DFT results

derived from the RPA on the spins' coupling (on r²SCAN+U's orbitals) predicts that Mn2Li6ON2S [R3m, #160] has an energy gain of the best antiparallel spin arrangement over parallel alignment in the random phase approximation of 665 meV per magnetic atom.
r²SCAN+U gives Na3CaFe2P3O12 [R-3c, #167] a frequency of the lowest-lying optical mode of -345 cm-1.
r²SCAN+rVV10 gives Bi4Ba3 [Fdd2, #43] a valence-band separation E_v1 − E_v2 of 0.00 eV.
r2SCAN predicts that the (110) surface of fluorite-type PtAl2 [Fm-3m] (slab: large) has a DFT-r2SCAN adsorption energy of atomic oxygen of -1.79 eV, a r²SCAN adsorption energy of CO of -1.04 eV and a ΔE(O*) − ΔE(CO*) computed with r2SCAN of -0.747 eV.
MACE-MPA-0 (machine-learned potential) gives Ga6Cu2YLa [Amm2, #38] a lowest optical phonon frequency at Γ (imaginary shown as negative) of 57.61 cm-1.
r2SCAN predicts that the (100) surface of KBa3La4V8O24 [P4/mmm] has a specific surface energy of 1.24 J/m^2.
AM05 predicts that GaInS2Te [Cc, #9] has an effective mass of electrons of 0.25 m_0.
r2SCAN gives GaPtPd6 [P4/mmm, #123] a density of electronic states at ε_F of 1.01 per eV per atom.
r2SCAN predicts that MgCa3O4 [Cmmm, #65] has a Mg–O nearest-neighbor distance of 2.26 Å and a Ca–O nearest-neighbor distance of 2.33 Å.
r²SCAN+rVV10 gives C15H10Br4N2 [P-1] an electron DOS mass m_de of 11 m_0, a N_c at room temperature of 8.9e+20 cm^-3, an energy separation to the next conduction band of 0.00 eV, a m_h* of 3.7 m_0, an effective hole mass for density of states calculations of 5.0 m_0 and a N_v at room temperature of 2.8e+20 cm^-3.
PBEsol gives Nb4C2PS [P-6m2, #187] a lowest optical phonon frequency at Γ (imaginary shown as negative) of 106.6 cm-1, an ab-plane electron-phonon resistivity at room temperature of 27.14 μΩ·cm, a phonon-limited resistivity along the c axis at room temperature of 48.22 μΩ·cm, a λ of 0.739 and an electronic mean free path at room temperature of 4.313 nm.
rVV10 predicts that an isolated sheet of NbSe2Br2 [C2/m, #12] (2 layers) has a cleaving energy of 0.33 J/m^2.
r2SCAN gives Sn-119 Mossbauer data on SnSc2P [R-3m, #166] a chemical isomer shift of tin relative to SnO2 or CaSnO3 of 2.16 mm/s, a nuclear quadrupole splitting of Sn of 2.64 mm/s, a zz component of the Sn electric-field-gradient tensor in its principal axis system of -31.8 ×10²¹ V/m² and an EFG asymmetry parameter η at the Sn site of 0.00.
r2SCAN gives Hf3Ba8Sb4O24 [I4/mmm, #139] a valence-band separation E_v1 − E_v2 of 0.04 eV.
HSE06 predicts that Zn4Gd8Ba5O21 [I4/m, #87] has a high-frequency relative permittivity of 4.06, a real part of the refractive index of 2.01, an optical birefringence of 0.006, a below-bandgap Fresnel reflectance of 0.113 and an electronic dipole polarizability of 67.1 Å³ per formula unit.
r2SCAN predicts that a neutral Cs interstitial in Cs3GeF7 [P4/mbm] (44-atom cell) has a maximum atomic displacement in the host lattice of 1.232 Å.
r²SCAN+rVV10 gives LaLiSe2 [R-3m, #166] a Li–Se nearest-neighbor distance of 2.91 Å and a La–Se nearest-neighbor distance of 3.00 Å.
r²SCAN+rVV10 predicts that MgCaSrAs2 [Cmc2_1, #36] (at 300 K) has a κ_L ∥ a (within one 100 nm grain) of 2.6 W/(m·K), an intragrain lattice thermal conductivity along b for a grain size of 100 nm of 1.6 W/(m·K) and an intragrain lattice thermal conductivity along c for a grain size of 100 nm of 2.0 W/(m·K).
AM05 gives Sn2Ge5Si [P3m1, #156] (-3% uniaxial strain along [0001]) an average volume per atom of 25.2 Å³/atom.
r²SCAN+SOC gives CdCu2GeTe3S [Cm, #8] (remark: The undoped crystal's own electrons and holes change the coefficient by 10 μV/K or more up to 10¹⁸ per cm³ at 300 K, up to 10¹⁹ at 600 K and up to 10²⁰ at 900 K, and the second set's often at heavier doping and lower temperature too. Those values, of which some even have their sign reversed, hang on the gap, and on giving electrons and holes the same relaxation time. r2SCAN usually makes a gap too narrow. HSE06 gives these bands a gap of 0.66 eV) an undoped Seebeck coefficient along the third-best conducting direction at room temperature of -199 μV K⁻¹, an undoped Seebeck coefficient along the third-best conducting direction at 600 K of -149 μV K⁻¹ and an undoped Seebeck coefficient along the third-best conducting direction at 900 K of -112 μV K⁻¹.
Boltzmann equation in PET-MAD, on a structure that the potential relaxed and DFT didn't predicts that SiSb [C2/m] (temperature: 300) has a wave-like tunneling fraction of κ_L at room temperature from the Boltzmann transport equation with a machine learning potential of 0.00 %, a fractional four-phonon scattering rate Γ_4/Γ_tot of heat-carrying phonons at room temperature from the Boltzmann transport equation (BTE) using an ML interatomic potential of 7.0 %, a mean free path above which phonons carry half of the heat at room temperature (Boltzmann transport, machine-learned potential) of 129.1 nm, a lattice contribution to the a-axis thermal conductivity at room temperature (MLFF + BTE) of 3.33 W/(m·K), a MLIP-BTE κ_l ∥ b at room temperature of 30.48 W/(m·K) and a c-axis lattice thermal conductivity at room temperature from the Boltzmann transport equation with a machine-learned potential of 5.91 W/(m·K).
r²SCAN+rVV10 shifted to the HSE06 gap predicts that AmCs2Br6 [P-3m1, #164] has a computed absorption edge offset above E_g of 0.12 eV, a direct absorption onset at α = 10 μm⁻¹ of 0.97 eV, an α_dir(589 nm) of 5.0 per μm and a theoretical maximum power conversion efficiency of a 0.5 μm thick solar cell from direct absorption of 21.4 %.
r²SCAN+rVV10 predicts that Cu(111)/Ta-ended TaN(10−11) (tungsten carbide type) has a work of separation of 3.65 J/m^2, a W_ad (capped at 2γ_metal) of 3.65 J/m^2, a θ_c of 13.9 deg and an interfacial separation of 2.28 Å.
Experimentally, Rh (Fm-3m) has a C44 of 184.1 GPa (single crystal, 300 K). LAK predicts that fcc Rh has a C33 of 355 GPa, a C44 of 158 GPa and a C66 of 158 GPa.